Measured properties

Q: What unit cell volume has been measured for V2AsC (P63/mmc, 8 atoms per cell, 293 K, powder XRD)?
A: 95.48 Å³, or 11.94 Å³ per atom.

Task: give the experimental result for ZrMn6Ge6 (P6/mmm, Z = 1, 300 K, neutron powder diffraction).
Answer: unit cell volume 185.6 Å³, or 14.27 Å³ per atom

Task: give the experimental result for NdP (Fm-3m, Z = 4, diffraction).
Answer: unit cell volume 199 Å³, or 24.87 Å³ per atom

Q: What unit cell volume has been measured for C9H9ClN4O (P-1, 48 atoms per cell, 293 K, diffraction)?
A: 500.2 Å³, or 10.42 Å³ per atom.

Task: give the experimental result for Mn2AlB2 (Cmmm, Z = 2, powder XRD).
Answer: unit cell volume 93.73 Å³, or 9.37 Å³ per atom

Task: give the experimental result for BaTiO3 (tetragonal perovskite, P4mm, 5 atoms per cell, powder, XRD Rietveld refinement).
Answer: unit cell volume 64.37 Å³, or 12.87 Å³ per atom

Task: give the experimental result for CaO (Fm-3m, Z = 4, 298 K, diffraction).
Answer: unit cell volume 111.5 Å³, or 13.94 Å³ per atom

Q: What unit cell volume has been measured for BaNaP3O9 (P212121, Z = 4, diffraction)?
A: 785.2 Å³, or 14.02 Å³ per atom.